Simulation summary

MoTiN in No. 156
functional: RPBE
product of resistivity and electron mean free path in the ab plane: 11.76 10⁻¹⁶ Ω m²
ρ0λ along c: 10.74 10⁻¹⁶ Ω m²

TlSi2P2 in C2/m
functional: HSE06
calculated minimum direct band gap: 1.35 eV

Ag2AlGaS4 in I-4, neutral Ga vacancy, 32-atom cell
functional: B3LYP
calculated width of the largest electronic gap close to EF: 2.005 eV
net spin magnetisation per cell: 2.99 Bohr magnetons
maximum site-projected spin moment: 0.293 Bohr magnetons

InP, -2.4% uniaxial strain along [110]
functional: PBEsol on HSE06 bands with spin–orbit coupling
spherically averaged electron mobility μn (300 K): 3624 cm²/Vs
electron mobility along the stress direction at room temperature: 3519 cm²/Vs
μn (⊥ stress, avg., 300 K): 3676 cm²/Vs
p-type carrier mobility at room temperature (orientational average): 363.7 cm²/Vs
hole mobility along the stress direction at room temperature: 780.6 cm²/Vs
mean hole mobility transverse to the applied stress at room temperature: 155.3 cm²/Vs
lab value: unstrained InP (F-43m): electron mobility = 5400 cm²/(V s) (300 K, handbook's upper value for pure samples); unstrained InP (zincblende, F-43m): hole mobility = 0.015 m²/(V s) (298 K)

Li2Sb in P-62c
functional: r²SCAN
flat-surface absorptance averaged over the solar spectrum: 62 %
plasmonic FOM (−Re ε/Im ε) at 555 nm: 0.00
reflectance at 555 nm: 41 %
polarization contrast in reflectance at 555 nm: 41 points
ratio of the second-largest to the largest principal plasma energy: 0.11

Be2CoTi in No. 166
functional: r²SCAN
mass per unit volume: 4.83 g/cc
formation energy ΔEcp relative to the most competing phases: 60 meV/atom
crystal binding energy relative to isolated atoms: 4.50 eV per atom
DOS at the Fermi level: 0.44 per eV per atom

Nb3Hf2H in No. 119
functional: a learned potential, which relaxed it where DFT didn't
equilibrium volume predicted by a machine-learned interatomic potential: 16.80 Å³/atom
ML-potential formation energy at its own relaxed geometry: -0.083 eV per atom
energy above hull after MLIP-only relaxation: 61 meV/atom

ScSeBr in No. 59
functional: derived from a calculation of effective masses (r2SCAN on HSE06+D3's structure, without spin-orbit coupling)
avg. in-plane mh* from r2SCAN: 0.39 m_0

RhVGe in No. 62, no spin
functional: r²SCAN
B0: 206 GPa

hcp Re, at 10 GPa
functional: PET-MAD-S 1.6 (machine-learned potential)
V/N: 14.2 Å³/atom
lab value: Re (P63/mmc) at ambient pressure: volume = 14.71 Å³/atom (diffraction)

ZrTl2F6 in No. 164, gap: HSE06, wavelength: 180, thickness: 500
functional: r2SCAN+rVV10 with independent particles and HSE06's gap
IPA optical dielectric constant: 3.12

TiCa4N4 in No. 2
functional: r²SCAN
calculated energy gap: 1.94 eV

AsTeI in P21/m
functional: r2SCAN+D4
smallest separation ΔE_min to the next band for near-edge hole states: 0.23 eV
effective hole mass mh* along the direction of smallest mass: 0.49 m_0
mh* along the heaviest direction: 2.32 m_0
separation ΔE between the top valence band and the next lower band at the hole band edge: 0.58 eV
larger of the average electron and hole effective masses: 0.84 m_0

Mn2BeBa3O6 in No. 5
functional: r²SCAN
mass per unit volume: 5.50 g/cc
formation energy ΔEcp relative to the most competing phases: 37 meV/atom
crystal binding energy relative to isolated atoms: 5.33 eV per atom

AlCuAg in No. 216
functional: r²SCAN
calculated energy gap: 0.00 eV

Rb3Lu2P3O12 in No. 15
functional: r²SCAN
calculated minimum direct band gap: 5.74 eV

CsN2 in No. 139
functional: r²SCAN
product of resistivity and electron mean free path in the ab plane: 25.25 10⁻¹⁶ Ω m²
ρ0λ along c: 12.34 10⁻¹⁶ Ω m²

AlBP2 in No. 115, +1% uniaxial strain along [100]
functional: PBE+D3
V/N: 15.9 Å³/atom

LiCo2VS4 in Fmm2
functional: r²SCAN
mass per unit volume: 3.21 g/cc
formation energy ΔEcp relative to the most competing phases: 64 meV/atom
crystal binding energy relative to isolated atoms: 4.31 eV per atom

CrMnKBr6 in No. 7
functional: r2SCAN+U
mass per unit volume: 4.02 g/cc
formation energy ΔEcp relative to the most competing phases: 106 meV/atom

SnSi5C6 in No. 156, +2.4% biaxial strain in the (0001) plane, other dimensions held
functional: PBE+D3
direction-averaged hole mass mh (harmonic mean): 0.626 m_0

rock-salt ScSb
functional: PBEsol
V/N: 24.4 Å³/atom
lab value: volume = 24.87 Å³/atom (diffraction)

InTeCl in No. 31
functional: HSE06+D3
V/N: 32.7 Å³/atom

MoVCoO6 in No. 102
functional: r2SCAN+rVV10
mass per unit volume: 5.41 g/cc
crystal binding energy relative to isolated atoms: 5.77 eV per atom
DOS at the Fermi level: 0.202 per eV per atom

GaInNa2O4 in No. 82
functional: HSE06
ΔEf: -1.74 eV per atom

Sb2Te3 in C2/m
functional: HSE06
calculated energy gap: 0.59 eV
lab value: Sb2Te3 (phase not stated): band gap = 0.3 eV (thermal gap, slowly crystallized samples; zero gap also reported)

Ta4Sn4SrO15 in No. 164
functional: r²SCAN
V/N: 15.3 Å³/atom

CoAlO4H2 in No. 31
functional: r2SCAN+rVV10
ΔEf: -1.90 eV per atom

HfFeSb in Pnma
functional: PBE
V/N: 18.0 Å³/atom

hcp Ti
functional: PBE
lowest zone-centre optic mode frequency (negative when imaginary): 129.9 cm⁻¹

AlH3 in R-3c, at 1.5 GPa
functional: LDA
remark: without LO-TO splitting
top zone-centre optical mode: 1955 cm⁻¹

Co2FeTa in No. 123
functional: r²SCAN
maximum on-site magnetic moment: 3.15 Bohr magnetons
μ_0M_s: 1.47 T
unsigned degree of spin polarisation at EF: 23 %
E(lowest non-FM order) − E(FM): 10 meV per magnetic atom